Compound, Space group, Theory, Remark, Result, experiment
tetragonal Mg₂Ni₅ZnB₂, P4/mbm, r²SCAN, -, convex hull distance ΔE_hull 0.0 meV atom⁻¹; cohesion energy 4.39 eV per atom; Fermi-level density of states 0.42 per eV per atom; γ_band 9.9 mJ/(mol K²); density ρ 6.57 g/cm^3, -
tetragonal LiPdH, P4/mmm, r²SCAN, -, convex hull distance ΔE_hull 17 meV atom⁻¹; cohesion energy 3.07 eV per atom; Fermi-level density of states 0.14 per eV per atom; γ_band 0.99 mJ/(mol K²); density ρ 6.27 g/cm^3, -
orthorhombic SrRuAl₄, Pmma, r²SCAN, -, convex hull distance ΔE_hull 86 meV atom⁻¹; cohesion energy 4.19 eV per atom; Fermi-level density of states 0.47 per eV per atom; γ_band 6.60 mJ/(mol K²); density ρ 4.08 g/cm^3, -
hexagonal Ca₂Cu₃Si, P6₃/mmc, r²SCAN, -, convex hull distance ΔE_hull 41 meV atom⁻¹; cohesion energy 3.68 eV per atom; Fermi-level density of states 0.42 per eV per atom; γ_band 5.94 mJ/(mol K²); density ρ 4.87 g/cm^3, -
hexagonal Mg₃Sn, P6₃/mmc, r²SCAN, -, convex hull distance ΔE_hull 83 meV atom⁻¹; cohesion energy 2.21 eV per atom; Fermi-level density of states 0.45 per eV per atom; γ_band 4.28 mJ/(mol K²); density ρ 3.59 g/cm^3; formation enthalpy with spin-orbit coupling -0.112 eV per atom, -
Ni5In3, Cmmm, r²SCAN, -, convex hull distance ΔE_hull 105 meV atom⁻¹; cohesion energy 3.87 eV per atom; Fermi-level density of states 0.61 per eV per atom; γ_band 11.52 mJ/(mol K²); density ρ 9.52 g/cm^3, -
rhombohedral Nb₃Mo₄, R3̄, r²SCAN, -, convex hull distance ΔE_hull 10 meV atom⁻¹; cohesion energy 6.10 eV per atom; Fermi-level density of states 0.54 per eV per atom; γ_band 8.96 mJ/(mol K²); density ρ 9.51 g/cm^3, -
trigonal AgMnIrO₆, P3̄1c, r²SCAN, -, convex hull distance ΔE_hull 50 meV atom⁻¹; cohesion energy 4.35 eV per atom; Fermi-level density of states 0.26 per eV per atom; γ_band 5.58 mJ/(mol K²); density ρ 7.34 g/cm^3; formation enthalpy with spin-orbit coupling -0.999 eV per atom, -
tetragonal TaRh₆Sn, P4/mmm, r²SCAN, -, convex hull distance ΔE_hull 0.0 meV atom⁻¹; cohesion energy 5.97 eV per atom; Fermi-level density of states 0.52 per eV per atom; γ_band 9.84 mJ/(mol K²); density ρ 12.88 g/cm^3; formation enthalpy with spin-orbit coupling -0.485 eV per atom, -
Ti5WRh4, P4/mmm, r²SCAN, -, convex hull distance ΔE_hull 31 meV atom⁻¹; cohesion energy 5.98 eV per atom; Fermi-level density of states 0.81 per eV per atom; γ_band 19.1 mJ/(mol K²); density ρ 9.27 g/cm^3; formation enthalpy with spin-orbit coupling -0.663 eV per atom, -
rhombohedral CaGeSi, R3̄m, r²SCAN, -, convex hull distance ΔE_hull 10 meV atom⁻¹; cohesion energy 4.04 eV per atom; Fermi-level density of states 0.15 per eV per atom; γ_band 1.08 mJ/(mol K²); density ρ 3.47 g/cm^3, -
CaCu5-type NdPt₅, -, r²SCAN, 4f levels left out, convex hull distance ΔE_hull 0.0 meV atom⁻¹; Fermi-level density of states 0.65 per eV per atom; γ_band 9.24 mJ/(mol K²); density ρ 16.83 g/cm^3; formation enthalpy with spin-orbit coupling -0.748 eV per atom, "formation enthalpy -330 kJ/mol (powder, direct synthesis calorimetry)"